{"formula": "cubic CrFe2Ge", "sg": "F-43m, no. 216", "xc": "r²SCAN", "mean atomic volume [Å³/atom]": 12.5}
{"formula": "trigonal Ni2CoTiSb4", "sg": "P-3m1, no. 164", "xc": "r2SCAN+rVV10", "mean atomic volume [Å³/atom]": 17.9}
{"formula": "triclinic Zn3Mg2S3O2", "sg": "P1, no. 1", "xc": "r2SCANh", "calculated Eg [eV]": 3.07}
{"formula": "monoclinic CrPtCuO6", "sg": "C2/c, no. 15", "xc": "r2SCAN+U", "ρλ product along the least favorable axis [×10⁻¹⁶ Ω m²]": 48.5, "degree of spin polarization of the current [%]": -100}
{"formula": "La9Bi5O5", "sg": "P4/n", "xc": "r2SCAN+rVV10", "5d orbital population per La atom (occupied states)": 1.7, "La 5d-band center vs. EF (occupied states) [eV]": -3.50, "4f orbital population per La atom (occupied states)": 0.2, "La 4f-band center vs. EF (occupied states) [eV]": -3.36, "6s orbital population per Bi atom (occupied states)": 1.6, "Bi 6s-band center vs. EF (occupied states) [eV]": -10.97}
{"formula": "triclinic SnInCuTe3Se", "sg": "P1, no. 1", "xc": "HSE", "lowest optical phonon frequency at Γ (imaginary shown as negative) [1/cm]": 52.25}
{"formula": "tetragonal GaReSi", "sg": "P4/nmm, no. 129", "case": "conduction electrons", "xc": "HSE06 + spin-orbit coupling", "maximum power factor per unit relaxation time (PF/τ) for Seebeck magnitudes ≥ 100 μV/K at room temperature [×10¹⁰ W/(m K² s)]": 14}
{"formula": "FePt2Ni8", "sg": "C2/m", "xc": "PBEsol+DMFT", "maximum dynamically screened moment of a d shell in the paramagnetic state [μ_B]": 2.620, "largest instantaneous d-electron local moment [μ_B]": 2.822}
{"formula": "triclinic HgPb3S4", "sg": "P1, no. 1", "xc": "AM05", "remark": "doubtful: it includes the strain energy of another functional's geometry", "E_form [eV per atom]": -0.45}
{"formula": "CaLaAgAu", "sg": "F-43m", "xc": "r²SCAN", "stiffness coefficient c11 [GPa]": 84.4, "stiffness coefficient c12 [GPa]": 46.3, "stiffness coefficient c44 [GPa]": 22.9}
{"formula": "tetragonal Al3PdCe", "xc": "r²SCAN", "3p orbital population per Al atom (occupied states)": 2.1, "Al 3p-band center vs. EF (occupied states) [eV]": -2.71}
{"formula": "GaN/amorphous Be0.5Hf0.5O0.91N0.39 interface", "xc": "r2SCAN with hybrid band edges", "remark": "a learned potential made the glass", "band offset VBM(semiconductor) − VBM(insulator) [eV]": 0.094}
{"formula": "monoclinic ZrO2", "case": "H–Hf complex (H_i–Hf_Zr)", "xc": "HSE", "binding energy (energy cost of separating the pair) for Hf_Zr^× + H_i^• → (Hf_Zr–H_i)^• [eV]": 0.01, "binding energy (energy cost of separating the pair) for Hf_Zr^× + H_i′ → (Hf_Zr–H_i)′ [eV]": 0.01}
{"formula": "cubic Cr2MgTe4", "sg": "Fd-3m, no. 227", "case": "600 K", "xc": "r2SCAN+rVV10", "phonon frequency at which cumulative κ_lat reaches 50% of the total [1/cm]": 38, "phonon frequency at which cumulative κ_lat reaches 90% of the total [1/cm]": 79}
{"formula": "rhombohedral Fe6ScGe4 (10-11) surface", "sg": "R-3m, no. 166", "case": "outermost layer a half layer of Sc, subsurface FeGe", "xc": "r²SCAN", "isotropic surface stress f (tensile positive) [N/m]": 1.6}
{"formula": "monoclinic AgCeCsSe3", "sg": "P21/m, no. 11", "xc": "r2SCAN+rVV10", "energy above the hull (EAH) [meV/atom]": 37, "E_coh per atom [eV per atom]": 4.16, "density ρ [g cm⁻³]": 5.41}
{"formula": "monoclinic MnV2O10P2", "sg": "P21/c, no. 14", "xc": "r2SCAN+U", "maximum spin moment within an atomic sphere [μ_B]": 4.15, "energy of the most stable non-altermagnetic spin configuration with respect to the most stable altermagnetic one [meV per magnetic atom]": -18}
{"formula": "monoclinic SnCuLa3Se3", "sg": "Cc, no. 9", "case": "neutral Cu-site vacancy, Cu-rich chemical potentials", "xc": "r²SCAN", "formation energy E_f [eV]": 0.21}
{"formula": "monoclinic Zr5Te8", "sg": "C2/m, no. 12", "xc": "HSE", "calculated Eg [eV]": 0.00}
{"formula": "rhombohedral Al2O3(0001) on IrF3(0001)", "xc": "r2SCAN+rVV10 with HSE06 band edges", "band offset VBM(film) − VBM(substrate) [eV]": -1.06, "band offset CBM(film) − CBM(substrate) [eV]": 3.91}
{"formula": "tetragonal MgSe", "sg": "I4/mcm, no. 140", "lab value": "MgSe (zinc blende, F-43m): band gap = 4.05 eV (300 K)", "xc": "HSE", "calculated minimum vertical gap between the valence and conduction bands [eV]": 3.08, "calculated fundamental gap including spin–orbit effects [eV]": 2.91}
{"formula": "monoclinic HgCu2GeSSe3", "sg": "Cm, no. 8", "xc": "r²SCAN", "lowest optical phonon frequency at Γ (imaginary shown as negative) [1/cm]": 35.86}
{"formula": "tetragonal ordered Mo0.5W0.5Se3", "sg": "P4/n, no. 85", "xc": "HSE", "mean atomic volume [Å³/atom]": 31.1}
{"formula": "2Ha-TaSe2", "lab value": "band gap = 0 eV (a metal, no gap)", "xc": "HISS+SOC", "calculated Eg [eV]": 0.00}
{"formula": "rhombohedral YOF", "sg": "R-3m, no. 166", "case": "Mg–vacancy pair moving on the Y sublattice, rhombohedral, 4- charge state", "xc": "r²SCAN", "remark": "1 of the search's elastic bands or relaxations gave no result, which could hide a lower path; The guest and the vacancy have formal charges of one sign, so they may repel, and be kept together only by the definition", "migration barrier within the (0 0 1) plane [eV]": 2.89, "highest saddle-point energy for solute jumps [eV]": 2.05, "upper limit on E_mig for 3D diffusion [eV]": 3.33}
{"formula": "monoclinic C16H32N2O9", "sg": "C2, no. 5", "xc": "r2SCAN+rVV10", "ratio of bulk to shear moduli (K/G)": 1.92, "longitudinal wave velocity [km/s]": 4.96, "transverse wave speed cT [km/s]": 2.75, "average elastic wave velocity vm [km/s]": 3.06, "Debye temperature [K]": 476, "minimum lattice thermal conductivity [W m-1 K-1]": 1.6}
{"formula": "WP2", "sg": "C2/m", "case": "+3% biaxial strain in the (100) plane, other dimensions held", "lab value": "unstrained WP2 (Cmc21): band gap = 0 eV (a metal, no gap)", "xc": "GGA-PBEsol", "calculated Eg [eV]": 0.00}
{"formula": "monoclinic Cd2Ba2Sb3", "sg": "C2/m, no. 12", "xc": "r2SCAN + spin-orbit coupling", "r2SCAN-calculated gap including spin-orbit effects [eV]": 0.20}
{"formula": "a-Te0.3Ge0.29As0.22Sb0.19", "xc": "r2SCAN+rVV10", "remark": "a learned potential made the glass; this method failed its lab check; its conductivities tend to be low", "harmonic Allen-Feldman heat conductivity at room temperature [W m-1 K-1]": 0.161, "thermal diffusivity κ/(ρc) at room temperature [mm²/s]": 0.120}
{"formula": "film of Sn(110) on AgCuS(010)", "xc": "r2SCAN+rVV10", "shortest interatomic distance across the interface [angstrom]": 2.57, "interface dipole Δ [eV]": -0.776}
{"formula": "Cmcm Nb2B3(010) on R-3m RbTmO2(10-14)", "xc": "r2SCAN+rVV10", "remark": "this method failed a lab check: work of separation", "work of separation per unit area [J m⁻²]": 1.07}
{"formula": "tetragonal InCa4O5", "sg": "I4/m, no. 87", "xc": "r²SCAN", "stiffness coefficient c16 [GPa]": -0.3}